Simulation summary

NaMo6Se8 in R-3 by r2SCAN meta-GGA => colour CIELAB (L*) 69, colour CIELAB (a*) -3, colour CIELAB (b*) 3, colour CIELAB (C*) 4
CH7ClCuN2O6 in Pnma by r²SCAN+U+rVV10 => Neel temperature 7.2 K, mean field temperature 16 K, Curie Weiss temperature 6.1 K
NiV₅(PO₄)₆ in P1, no. 1 by r²SCAN+U => electrons per atom (filled shells, O 2p) 5.0, band centre from the valence band top (filled shells, O 2p) -4.84 eV
CaReO₄Cl·2H₂O in Cmcm, no. 63, (110) surface, outermost layer Ca, subsurface O, from the bulk band edges by r2SCAN meta-GGA => surface electron affinity 3.12 eV
amorphous La2O3, Mn on La's site, mean over sites by HSE06 hybrid DFT (remark: this method failed its lab check; a learned potential made the glass) => transition level above valence band (+2/0) 1.12 eV, transition level below conduction band (+2/0) 3.64 eV
Ca₂RhIrZn in Imm2, no. 44 by r2SCAN meta-GGA => mean field temperature 197 K, Curie Weiss temperature 196 K, magnon bandwidth 603 meV
MgGa₂Se₄ (magnesium gallium selenide) in I-4, no. 82 by r2SCAN meta-GGA => r2SCAN gap without the coupling 2.54 eV; vs expt.: band gap 2.96 eV (defect chalcopyrite-like, tetragonal, powder, 300 K, UV-Vis-NIR diffuse reflectance)
LaPbSbO6 in P312, at 15 GPa by r2SCAN meta-GGA => change in volume -9.710 %
wurtz-stannite CCdTS, (010) surface by r²SCAN+rVV10 => surface energy 0.37 J/m2
C₁₂H₂₄Br₈Fe₃N₂₄ in P-3, no. 147 by r²SCAN+rVV10 => electron mass (along c) 12 m_e
InSe (indium monoselenide) in Pnnm, no. 58 by DFT (PBEsol) (remark: without LO-TO splitting) => top optical phonon 224 cm-1; vs expt.: InSe (gamma (layered), R3m): highest zone-centre phonon 227 cm⁻¹ (Raman)
bilayer CoTe by r²SCAN+rVV10 (remark: this method failed a lab check: work of separation) => work of separation 0.346 J/m²
Nb₆Co₉Sb₈ in F-43m, no. 216, double counting: fixed, bands: pbesol, kelvin: 600 by PBEsol+DMFT at 600 K with a fixed double counting, paramagnetic => paramagnet's gap by DMFT 0.0 eV, paramagnet's largest lasting local moment along one axis by DMFT 1.90 μB, largest instantaneous local moment along one axis by DMFT 2.01 μB
Ag16CuZn7Sn8Te8S24 in Cm, (11-1) surface by r²SCAN+rVV10 => surface energy 0.54 J/m2
Na₃SiSe₄ in P2₁/c, no. 14, H interstitial (Hᵢ) by r²SCAN+rVV10 with HSE06 band edges => zero phonon line (electron capture at charge 0) 1.61 eV, relaxation energy (electron capture at charge 0) 0.79 eV, mean phonon energy (electron capture at charge 0) 33 meV, lower bound on the Huang Rhys factor (electron capture at charge 0) 24.1, classical barrier to nonradiative capture (electron capture at charge 0) 0.22 eV, emission peak if radiative (electron capture at charge 0) 0.83 eV
corundum-type vanadium(III) oxide, (01-12) surface, outermost layer O, subsurface V by r2SCAN meta-GGA => moment within spheres of topmost atoms (V) 1.34 μB
BiSc5Te4 in Immm by r²SCAN+rVV10 => reflectance (450 nm) 30 %, reflectance (550 nm) 26 %, reflectance (633 nm) 27 %, reflectance (650 nm) 27 %
Ti₃CuAl₃Ge₂ in P-62m, no. 189 by r2SCAN meta-GGA => bulk modulus 131 GPa
TaMo₅ in P-3m1, no. 164 by PET-OMat-S (machine-learned potential) => bulk modulus 241 GPa
SrNiPdSn₂ in I-4m2, no. 119 by r2SCAN meta-GGA => mean Bader charge (Sr) 1.43 e, mean Bader charge (Ni) -0.40 e, mean Bader charge (Pd) -0.82 e, mean Bader charge (Sn) -0.10 e
Hf₃V₇MnAl in P3m1, no. 156 by r2SCAN meta-GGA (remark: the magnetic order is undecided) => net moment 0.19 μB/atom
BaCuSb in P-6m2 by r²SCAN+rVV10 => field gradient Vzz (Ba) -6.93 ×10²¹ V/m², field gradient's asymmetry (Ba) 0.00, quadrupole coupling size (Ba) 39.6 MHz, highest NQR line (Ba) 19.8 MHz, field gradient Vzz (Cu) 9.70 ×10²¹ V/m², field gradient's asymmetry (Cu) 0.00
amorphous GeSeS (atomic ratio Ge:Se:S = 9:75:16) by r²SCAN+rVV10 (remark: a learned potential made the glass; its conductivities tend to be high) => Cahill-Pohl minimum thermal conductivity at 300 K 0.24 W/(m K), Cahill-Pohl minimum thermal conductivity at high temperature 0.25 W/(m K), longitudinal speed of sound 2.07 km/s, transverse speed of sound 1.10 km/s
ZrRuZn₂ in Pmmn, no. 59 by r2SCAN meta-GGA => reflectance (450 nm) 53 %, reflectance (550 nm) 55 %, reflectance (633 nm) 56 %, reflectance (650 nm) 56 %
Cu₂P₇ in C2/m, no. 12, Cu vacancy (VCu), Wyckoff position 4i (0.38, 0, 0.21), at the chemical potential limit that most favours the defect by r²SCAN with HSE06 band edges => formation energy with Fermi level in mid gap 0.45 eV
Sr3Ti2O5F4 in I4/mmm, (001) surface, ending in TiO2 over SrO, from the bulk band edges by r2SCAN meta-GGA => surface electron affinity 3.82 eV
La₂Ni₃Ga in Fmmm, no. 69 by r2SCAN meta-GGA => mean Bader charge (La) 1.41 e, mean Bader charge (Ni) -0.78 e, mean Bader charge (Ga) -0.48 e
TcAlSi in P4/nmm, no. 129 by r2SCAN meta-GGA => shear modulus 168 GPa, Young's modulus 396 GPa
BaSrHfSnO₆ in F-43m, no. 216 by r2SCAN meta-GGA => volume 14.0 Å³/atom
Ti₄RhIr in P4/mmm, no. 123 by r2SCAN meta-GGA => permittivity at 633 nm (ε1) 7.8, permittivity at 633 nm (ε2) 34
Os₂Al₃ in I4/mmm, no. 139 by r2SCAN meta-GGA => interband ε2 (3 eV) 9.8, interband ε2 (5 eV) 11
Ni₂B(112)–Rh(111) interface by r²SCAN+rVV10 => work of separation 4.57 J/m², work of adhesion (at most twice the metal's surface energy) 4.57 J/m², contact angle 45 degrees, spacing 1.74 Å